Simulation summary

PBEsol+DMFT predicts that NiAsTe [Pmn21, no. 31] (at the lattice parameters of NiAsSe) has an electronic heat capacity coefficient γ of 3.777 mJ/(mol K²).
r2SCAN gives Ca2Zn6In [P-3m1, no. 164] an energy above hull of 56 meV/atom, a cohesive energy of 1.99 eV/atom, a states at Fermi level of 0.32 per eV per atom, an unenhanced Sommerfeld coefficient of 6.75 mJ/(mol K²) and a density of 5.60 g/cm³.
r2SCAN gives TaIr2Pd [P4/mmm, no. 123] an energy above hull of 105 meV/atom, a cohesive energy of 7.13 eV/atom, a states at Fermi level of 0.67 per eV per atom, an unenhanced Sommerfeld coefficient of 6.28 mJ/(mol K²), a density of 18.67 g/cm³ and a formation energy with spin-orbit coupling of -0.558 eV/atom.
PBEsol+DMFT predicts that the (101) facet of Ti2Ag [I4/mmm, no. 139] (film 5.6 angstroms in thickness) has an electronic heat capacity coefficient γ of 21.729 mJ/(mol K²).
r2SCAN gives sodium tetrahydroxocuprate(II) (Na2Cu(OH)4) [Pna21, no. 33] a vibrational entropy (50 K) of 12 J/(mol K), a vibrational entropy (100 K) of 47 J/(mol K), a vibrational entropy (200 K) of 124 J/(mol K), a vibrational entropy (298 K) of 188 J/(mol K), a vibrational entropy (600 K) of 329 J/(mol K) and a vibrational entropy (1000 K) of 446 J/(mol K).
PBEsol+DMFT gives Sc6RhP2 [P-62m, no. 189] an electronic heat capacity coefficient γ of 35.541 mJ/(mol K²).
PBEsol+DMFT gives the (100) facet of Sr2Ti2As2OF2 [I4/mmm, no. 139] (film 6.0 angstroms in thickness) an electronic heat capacity coefficient γ of 20.799 mJ/(mol K²).
PBEsol, quasi-harmonic to first order, at constant pressure, with the electrons' part, if any predicts that La3Si6N11 [P4bm, no. 100] has a heat capacity at constant pressure at 300 K by PBEsol of 322 J/(mol K).
PET-MAD, harmonic, at constant volume, on a structure that the potential relaxed and DFT didn't predicts that BaSrHf2N4 [P21/m, no. 11] has a harmonic heat capacity at 298 K by a learned potential of 164.8 J/(mol K).
r2SCAN predicts that Ti2Pd6Au [C2/m] has an energy above hull of 56 meV/atom, a cohesive energy of 4.69 eV/atom, a states at Fermi level of 0.75 per eV per atom, an unenhanced Sommerfeld coefficient of 15.84 mJ/(mol K²), a density of 11.34 g/cm³ and a formation energy with spin-orbit coupling of -0.539 eV/atom.
r2SCAN gives Ag2RuO4 [C2/m] an energy above hull of 20 meV/atom, a cohesive energy of 3.94 eV/atom, a states at Fermi level of 0.25 per eV per atom, an unenhanced Sommerfeld coefficient of 4.06 mJ/(mol K²) and a density of 7.16 g/cm³.
In experiments on NbAs (I41md), the Sommerfeld coefficient is 0.09 mJ/(mol K²) (below 7 K, by thermal relaxation calorimetry, on three single crystals together). In experiments on NbAs (tetragonal, I41md), the density is 7.93 g/cm³. r2SCAN predicts that niobium arsenide (NbAs) [P-6m2, no. 187] has an energy above hull of 6 meV/atom, a cohesive energy of 5.44 eV/atom, a states at Fermi level of 0.18 per eV per atom, an unenhanced Sommerfeld coefficient of 0.84 mJ/(mol K²) and a density of 7.92 g/cm³.
PBEsol+DMFT gives A15 Nb3Pb [Pm-3n, no. 223] an electronic heat capacity coefficient γ of 21.916 mJ/(mol K²).
PBEsol+DMFT predicts that AuVS2 [R-3m, no. 166] (under 10 GPa pressure) has an electronic heat capacity coefficient γ of 5.372 mJ/(mol K²).
r2SCAN gives WCrB [Pnma, no. 62] an energy above hull of 17 meV/atom, a cohesive energy of 6.17 eV/atom, a states at Fermi level of 0.59 per eV per atom, an unenhanced Sommerfeld coefficient of 4.20 mJ/(mol K²), a density of 12.79 g/cm³ and a formation energy with spin-orbit coupling of -0.280 eV/atom.
r2SCAN+rVV10 gives Ba3LaTe4 [Cmmm] an energy above hull of 31 meV/atom, a cohesive energy of 4.63 eV/atom, a states at Fermi level of 0.32 per eV per atom, an unenhanced Sommerfeld coefficient of 6.00 mJ/(mol K²), a density of 5.49 g/cm³ and a formation energy with spin-orbit coupling of -2.009 eV/atom.
r2SCAN gives Y3Pd12Ag [P4/mmm] an energy above hull of 14 meV/atom, a cohesive energy of 4.69 eV/atom, a states at Fermi level of 0.66 per eV per atom, an unenhanced Sommerfeld coefficient of 25.0 mJ/(mol K²) and a density of 10.22 g/cm³.
PBEsol+DMFT predicts that TaZrMo4 [F-43m, no. 216] has an electronic heat capacity coefficient γ of 9.150 mJ/(mol K²).
PBEsol predicts that SrMg5Sb4 [P-3m1, no. 164] has a lowest optical phonon at the zone centre (negative if imaginary) of 45.22 cm⁻¹, a mean linear thermal expansion coefficient at 300 K of 16.18 10⁻⁶/K, a mean Grüneisen parameter at 300 K of 1.465, a heat capacity at constant pressure at 300 K of 242.2 J/(mol K) and an entropy at 298.15 K of 382.0 J/(mol K).
r2SCAN predicts that ScIn7 [Fm-3m, no. 225] has a cohesive energy of 2.75 eV/atom, a states at Fermi level of 0.47 per eV per atom, an unenhanced Sommerfeld coefficient of 8.88 mJ/(mol K²) and a density of 7.15 g/cm³.
r2SCAN predicts that Mg2NiIn3 [Cmcm, no. 63] has an energy above hull of 50 meV/atom, a cohesive energy of 2.67 eV/atom, a states at Fermi level of 0.23 per eV per atom, an unenhanced Sommerfeld coefficient of 3.18 mJ/(mol K²) and a density of 5.82 g/cm³.
r2SCAN+rVV10 gives amorphous Sb35Ag15Se50 (remark: a learned potential made the glass) a vibrational entropy at 300 K of 5.60 k_B per atom and a zero-point energy of 20.4 meV/atom.
r2SCAN predicts that Ni5Rh2Ir [I4/mmm] has an energy above hull of 44 meV/atom, a cohesive energy of 5.12 eV/atom, a states at Fermi level of 1.21 per eV per atom, an unenhanced Sommerfeld coefficient of 22.80 mJ/(mol K²), a density of 11.89 g/cm³ and a formation energy with spin-orbit coupling of 0.026 eV/atom.
r2SCAN predicts that LaGaOSe2 [Pca21, no. 29] has an isochoric heat capacity (50 K) of 38.0 J/(mol K), an isochoric heat capacity (100 K) of 74.5 J/(mol K), an isochoric heat capacity (200 K) of 104.5 J/(mol K), an isochoric heat capacity (298 K) of 114.5 J/(mol K), an isochoric heat capacity (600 K) of 122.0 J/(mol K) and an isochoric heat capacity (1000 K) of 123.5 J/(mol K).